Simulation summary

| Crystal | Space group | Case | Method | Remark | Result | experiment |
|---|---|---|---|---|---|---|
| SrCaMgP2 | Cmc2_1, #36 | - | r2SCAN+rVV10 | - | electron effective mass m_n* (density of states) 0.49 mₑ; N_C (300 K) 8.6e+18 per cm³; spacing of the two lowest CBs 1.28 eV; m_h 0.58 mₑ; valence-band density-of-states effective mass 0.80 mₑ; N_V (300 K) 1.8e+19 per cm³ | - |
| Lu2CdO4 | Fd-3m, #227 | - | r2SCAN0 | - | calculated smallest valence-to-conduction band separation at the same k-point 4.93 eV; ρ 8.60 g/cm^3; E_compound − E_competing phases 47 meV per atom | - |
| NO2 | Pbca, #61 | - | the learned potential PET-MAD, at its own relaxed structure and not DFT's | - | equilibrium volume predicted by a machine-learned interatomic potential 14.39 Å3/atom; MLIP formation energy (MLIP-relaxed structures) -0.170 eV per atom; MLIP energy above competing phases (MLIP-relaxed structures) 7 meV per atom | NO2 (P21/c): volume 13.54 Å³/atom (228 K, diffraction) |
| GdPtPO | P4/nmm | - | mBEEF | - | R(589 nm) 15.58 %; RI at 589 nm 2.187; extinction coefficient k at 589 nm 0.455; RI at 193 nm 2.274; extinction coefficient k at 193 nm 1.397 | - |
| Ir2B3 | C2/m, #12 | 193Ir Mössbauer spectrum | r2SCAN | - | average Mössbauer isomer shift (IS) referenced to iridium metal -0.04 mm/s | - |
| Mg4Hg3S6Se | R3m, #160 | at a pressure of 1 GPa | r2SCAN | without LO-TO splitting | maximum zone-center phonon frequency (no LO-TO splitting) 400 cm^-1 | - |
| CuZnP2O7 | P-1 | - | r2SCAN shifted to the HSE06 gap | - | refractive index at 589 nm at 32° to the c axis 1.65; RI at 589 nm (vibration direction 50° from b) 1.77; RI at 589 nm (vibration direction 40° from b) 1.79 | - |
| K3Pb2PaS6 | C2/m, #12 | - | r2SCAN+rVV10 | - | average on-site force constant of K 38 N/m; average on-site force constant of Pb 60 N/m; average on-site force constant of Pa 250 N/m; average on-site force constant of S 81 N/m | - |
| MgHg2CdTe4 | I-42m, #121 | electrons | r2SCAN + SOC | The undoped crystal's own electrons and holes change the coefficient by 10 μV/K or more up to 10¹⁸ per cm³ at 900 K, and the second set's often at heavier doping and lower temperature too. Those values hang on the gap, and on giving electrons and holes the same relaxation time. r2SCAN usually makes a gap too narrow. HSE06 gives these bands a gap of 0.85 eV | S (300 K, doping 1e+18 cm⁻³) -161 μV K⁻¹; S (300 K, doping 1e+19 cm⁻³) -53 μV K⁻¹ | - |
| Sc6Ga2C | Fm-3m | - | r2SCAN | - | elastic modulus c11 138 GPa; elastic modulus c12 51.0 GPa; elastic modulus c44 68.9 GPa | - |
| V7Ge | Pm-3, #200 | - | PBEsol | - | lowest zone-centre optic mode frequency (negative when imaginary) 147.8 cm^-1; dimensionless electron–phonon coupling λ_el-ph 0.691; electronic mean free path at T = 300 K 1.560 nm | - |
| WMo2Cr | P4/mmm, #123 | - | r2SCAN | - | electronic DOS at the Fermi energy 0.46 per eV per atom | - |
| MnRhTiS4 | Cm, #8 | - | r2SCAN + SOC | - | μ_orb of Ti (spins ∥ b) 0.004 μB | - |
| In2HfO5 | Pnma, #62 | T = 300 K | r2SCAN | - | 50% thermal conductivity accumulation frequency at 100 nm grain size 70 cm^-1; 90% thermal conductivity accumulation frequency at 100 nm grain size 405 cm^-1 | - |
| Zn in place of Ge or Si at the interface of Si0.75Ge0.25 on Si(001) | - | 1.69×10¹⁴ per cm² | HSE06 | the alloy is an ordered stand-in | segregation energy from bulk Si -0.32 eV; bulk-to-interface segregation energy ΔE_seg (Si0.75Ge0.25 bulk reference) 0.04 eV; impurity energy in bulk Si0.75Ge0.25 relative to bulk silicon -0.36 eV | - |
| Al2B3P4As | R3m | - | PBEsol | - | Hill shear modulus 73.96 GPa; modulus of elasticity (Hill average) 182.7 GPa; elastic stiffness c11 220.7 GPa; elastic stiffness c12 49.64 GPa; elastic stiffness c13 52.17 GPa | - |
| NiPd2Cu2 | C2/m, #12 | - | r2SCAN | - | elastic modulus c11 242 GPa; elastic modulus c12 163 GPa; elastic modulus c13 116 GPa; elastic modulus c22 215 GPa; elastic modulus c23 147 GPa; elastic modulus c33 258 GPa | - |
| Mg14CuSn | P-6m2, #187 | - | r2SCAN | - | L* 95; a* (CIELAB colour) 0.00; CIELAB b* 0.00; C*_ab 0.00 | - |
| CaInCr2O8 | I-4m2, #119 | - | r2SCAN+U | - | valence-band hole effective mass within the ab plane 10 mₑ; hole effective mass along the c axis 10 mₑ | - |
| BaInAsO | Pmc2_1, #26 | - | r2SCAN + SOC | - | valence-band spin splitting 0.00 meV; valence-band spin-splitting coefficient α 0.06 eV Å; spin-orbit-induced spin splitting in the conduction band 0.00 meV; SOC-induced spin-splitting parameter α (conduction band) 0.20 eV Å | - |
| Y3Bi5O12 | I-43m, #217 | - | r2SCAN | - | enthalpy of formation -2.3 eV per atom | - |
| ZrTeO5 | C2/c | electrons | HSE06 + SOC | - | S (900 K, doping 1e+18 cm⁻³) -570 μV K⁻¹; S (900 K, doping 1e+19 cm⁻³) -372 μV K⁻¹; S (900 K, doping 1e+20 cm⁻³) -186 μV K⁻¹ | - |
| Ba2Mg4Te5S | C2, #5 | - | HSE06 | - | mixing enthalpy with respect to Immm BaMg2S3 and Immm BaMg2Te3 17.16 meV per atom | - |
| beta-BaCu2S2 | - | - | r2SCAN | doubtful: the differences between the cells may be largely numerical noise or rounding | lowest zone-centre optic mode frequency (negative when imaginary) 77.25 cm^-1 | - |